Computed values

## BiNiIO6 in P-31c
DFT (r2SCAN) results
Cv (T = 50 K): 32.4 J/(mol K)
Cv (T = 100 K): 72.9 J/(mol K)
Cv (T = 200 K): 136.8 J/(mol K)
Cv (T = 298 K): 171.9 J/(mol K)
Cv (T = 600 K): 208.8 J/(mol K)
Cv (T = 1000 K): 218.7 J/(mol K)

## perovskite SrHfS3 in Pnma
DFT (r2SCAN) results
Cv (T = 50 K): 36.5 J/(mol K)
Cv (T = 100 K): 75.5 J/(mol K)
Cv (T = 200 K): 106.5 J/(mol K)
Cv (T = 298 K): 115.5 J/(mol K)
Cv (T = 600 K): 122.5 J/(mol K)
Cv (T = 1000 K): 124.0 J/(mol K)

## F₅MoSr in C2/c
r2SCAN+U results
Cv (T = 50 K): 41.3 J/(mol K)
Cv (T = 100 K): 87.5 J/(mol K)
Cv (T = 200 K): 132.3 J/(mol K)
Cv (T = 298 K): 151.2 J/(mol K)
Cv (T = 600 K): 168.0 J/(mol K)
Cv (T = 1000 K): 172.2 J/(mol K)

## lithium peroxide (Li2O2) in P6̄m2
DFT (r2SCAN) results
Cv (T = 50 K): 4.4 J/(mol K)
Cv (T = 100 K): 21.6 J/(mol K)
Cv (T = 200 K): 55.2 J/(mol K)
Cv (T = 298 K): 72.8 J/(mol K)
Cv (T = 600 K): 91.2 J/(mol K)
Cv (T = 1000 K): 96.4 J/(mol K)
experiment: Li2O2 (hexagonal, P63/mmc): heat capacity = 16.9 cal/(mol K) (298 K)

## F₆NiSn in R3̄
r2SCAN+U results
Cv (T = 50 K): 30.4 J/(mol K)
Cv (T = 100 K): 80.0 J/(mol K)
Cv (T = 200 K): 138.4 J/(mol K)
Cv (T = 298 K): 164.8 J/(mol K)
Cv (T = 600 K): 189.6 J/(mol K)
Cv (T = 1000 K): 196.0 J/(mol K)

## M-gadolinium tantalate (GdTaO4)
DFT (r2SCAN) results
Cv (T = 50 K): 20.4 J/(mol K)
Cv (T = 100 K): 51.0 J/(mol K)
Cv (T = 200 K): 92.4 J/(mol K)
Cv (T = 298 K): 114.6 J/(mol K)
Cv (T = 600 K): 138.6 J/(mol K)
Cv (T = 1000 K): 145.2 J/(mol K)

## ZnFe(CO3)2 in P-1
r2SCAN+U results
Cv (T = 50 K): 20 J/(mol K)
Cv (T = 100 K): 68 J/(mol K)
Cv (T = 200 K): 124 J/(mol K)
Cv (T = 298 K): 155 J/(mol K)
Cv (T = 600 K): 206 J/(mol K)
Cv (T = 1000 K): 230 J/(mol K)

## F₈MoSn₂ in P1̄
r2SCAN+U+rVV10 results
Cv (T = 50 K): 72 J/(mol K)
Cv (T = 100 K): 140 J/(mol K)
Cv (T = 200 K): 209 J/(mol K)
Cv (T = 298 K): 239 J/(mol K)
Cv (T = 600 K): 264 J/(mol K)
Cv (T = 1000 K): 271 J/(mol K)

## C14 zirconium dialuminide (ZrAl2) in P6₃/mmc
DFT (r2SCAN) results
Cv (T = 50 K): 8.4 J/(mol K)
Cv (T = 100 K): 32.7 J/(mol K)
Cv (T = 200 K): 57.6 J/(mol K)
Cv (T = 298 K): 66.0 J/(mol K)
Cv (T = 600 K): 72.6 J/(mol K)
Cv (T = 1000 K): 74.1 J/(mol K)

## FeSiW in F4̄3m
DFT (r2SCAN) results
Cv (T = 50 K): 8.1 J/(mol K)
Cv (T = 100 K): 27.6 J/(mol K)
Cv (T = 200 K): 54.0 J/(mol K)
Cv (T = 298 K): 63.9 J/(mol K)
Cv (T = 600 K): 72.0 J/(mol K)
Cv (T = 1000 K): 73.8 J/(mol K)

## NiSeO₄·H₂O in C2/c
r2SCAN+U results
Cv (T = 50 K): 20.7 J/(mol K)
Cv (T = 100 K): 56.7 J/(mol K)
Cv (T = 200 K): 107.1 J/(mol K)
Cv (T = 298 K): 136.8 J/(mol K)
Cv (T = 600 K): 179.1 J/(mol K)
Cv (T = 1000 K): 198.9 J/(mol K)

## tolovkite (IrSSb) in P2₁3
DFT (r2SCAN) results
Cv (T = 50 K): 14.4 J/(mol K)
Cv (T = 100 K): 38.4 J/(mol K)
Cv (T = 200 K): 60.9 J/(mol K)
Cv (T = 298 K): 67.8 J/(mol K)
Cv (T = 600 K): 72.9 J/(mol K)
Cv (T = 1000 K): 74.1 J/(mol K)

## BSc₃Sn in Pm3̄m
DFT (r2SCAN) results
Cv (T = 50 K): 26.5 J/(mol K)
Cv (T = 100 K): 62.5 J/(mol K)
Cv (T = 200 K): 95.0 J/(mol K)
Cv (T = 298 K): 108.0 J/(mol K)
Cv (T = 600 K): 120.0 J/(mol K)
Cv (T = 1000 K): 123.0 J/(mol K)

## Ca₄O₁₉Ta₆ in I23
DFT (r2SCAN) results
Cv (T = 50 K): 110 J/(mol K)
Cv (T = 100 K): 246 J/(mol K)
Cv (T = 200 K): 444 J/(mol K)
Cv (T = 298 K): 554 J/(mol K)
Cv (T = 600 K): 670 J/(mol K)
Cv (T = 1000 K): 702 J/(mol K)

## MgIrF6 in R-3
DFT (r2SCAN) results
Cv (T = 50 K): 28.8 J/(mol K)
Cv (T = 100 K): 75.2 J/(mol K)
Cv (T = 200 K): 135.2 J/(mol K)
Cv (T = 298 K): 163.2 J/(mol K)
Cv (T = 600 K): 188.8 J/(mol K)
Cv (T = 1000 K): 195.2 J/(mol K)

## MnO₆Si₂Zn in C2/c
r2SCAN+U results
Cv (T = 50 K): 24 J/(mol K)
Cv (T = 100 K): 67 J/(mol K)
Cv (T = 200 K): 130 J/(mol K)
Cv (T = 298 K): 168 J/(mol K)
Cv (T = 600 K): 219 J/(mol K)
Cv (T = 1000 K): 237 J/(mol K)

## AsEuFZn in P4/nmm
DFT (r2SCAN) results
Cv (T = 50 K): 33.6 J/(mol K)
Cv (T = 100 K): 66.4 J/(mol K)
Cv (T = 200 K): 88.4 J/(mol K)
Cv (T = 298 K): 94.4 J/(mol K)
Cv (T = 600 K): 98.4 J/(mol K)
Cv (T = 1000 K): 99.2 J/(mol K)

## Al₃CrMg₂S₈ in R3̄m
DFT (r2SCAN) results
Cv (T = 50 K): 35 J/(mol K)
Cv (T = 100 K): 132 J/(mol K)
Cv (T = 200 K): 256 J/(mol K)
Cv (T = 298 K): 301 J/(mol K)
Cv (T = 600 K): 336 J/(mol K)
Cv (T = 1000 K): 344 J/(mol K)

## cadmium diphosphide (CdP2) in I4₁22
DFT (r2SCAN) results
Cv (T = 50 K): 20.1 J/(mol K)
Cv (T = 100 K): 37.8 J/(mol K)
Cv (T = 200 K): 57.9 J/(mol K)
Cv (T = 298 K): 66.0 J/(mol K)
Cv (T = 600 K): 72.3 J/(mol K)
Cv (T = 1000 K): 73.8 J/(mol K)
experiment: CdP2 (P43212): heat capacity = 68.19 J/(mol K) (300 K)

## potassium tetrathiophosphate (K3PS4) in Pnma
r2SCAN+rVV10 results
Cv (T = 50 K): 65.6 J/(mol K)
Cv (T = 100 K): 120.0 J/(mol K)
Cv (T = 200 K): 162.4 J/(mol K)
Cv (T = 298 K): 179.2 J/(mol K)
Cv (T = 600 K): 193.6 J/(mol K)
Cv (T = 1000 K): 197.6 J/(mol K)

## vanadium arsenide (VAs) in Cmcm
DFT (r2SCAN) results
Cv (T = 50 K): 8.0 J/(mol K)
Cv (T = 100 K): 25.8 J/(mol K)
Cv (T = 200 K): 41.2 J/(mol K)
Cv (T = 298 K): 45.6 J/(mol K)
Cv (T = 600 K): 48.8 J/(mol K)
Cv (T = 1000 K): 49.4 J/(mol K)

## AlCaHSi in P3m1
DFT (r2SCAN) results
Cv (T = 50 K): 14.0 J/(mol K)
Cv (T = 100 K): 36.8 J/(mol K)
Cv (T = 200 K): 60.4 J/(mol K)
Cv (T = 298 K): 72.4 J/(mol K)
Cv (T = 600 K): 88.8 J/(mol K)
Cv (T = 1000 K): 95.2 J/(mol K)

## potassium nickel(IV) periodate (KNiIO6) in P312
DFT (r2SCAN) results
Cv (T = 50 K): 25.2 J/(mol K)
Cv (T = 100 K): 62.1 J/(mol K)
Cv (T = 200 K): 122.4 J/(mol K)
Cv (T = 298 K): 161.1 J/(mol K)
Cv (T = 600 K): 204.3 J/(mol K)
Cv (T = 1000 K): 216.9 J/(mol K)

## Zn2(SO3)(SO4) in P-1
DFT (r2SCAN) results
Cv (T = 50 K): 38 J/(mol K)
Cv (T = 100 K): 90 J/(mol K)
Cv (T = 200 K): 151 J/(mol K)
Cv (T = 298 K): 188 J/(mol K)
Cv (T = 600 K): 241 J/(mol K)
Cv (T = 1000 K): 261 J/(mol K)